First-principles data

formula	space group	system	measured	method	mean atomic volume [A^3/atom]
Ca2LaPd2	P21/m	-	-	DFT-r2SCAN	28.4
Se<sub>2</sub>TeTl<sub>2</sub>	C2/c, #15	-	-	r²SCAN+rVV10	29.9
AlLaSi	I-4m2, #119	-	-	DFT-r2SCAN	23.0
Mg2Zn3O5	R3m	-	-	rigid-ion Morse (force field)	11.8
tetragonal TlInTe2	I4/mcm	-1% biaxial strain in the (100) plane	unstrained TlInTe2 (I4/mcm): volume 32.28 Å³/atom (diffraction)	DFT-r2SCAN	33.7
SSe<sub>3</sub>V<sub>2</sub>	Pmm2, #25	-	-	r²SCAN+D3(BJ)	19.7
MgZn2BeO4	I-42m	-	-	DFT-r2SCAN	10.4
Zn2TeSe	I-42d	-	-	Stillinger-Weber (force field)	25.6
As<sub>4</sub>CaCdGe<sub>2</sub>	P1, #1	-	-	DFT-PBEsol	24.3
PdZnF6	R-3	-	volume 12.10 Å³/atom (diffraction)	DFT-PBEsol	12.3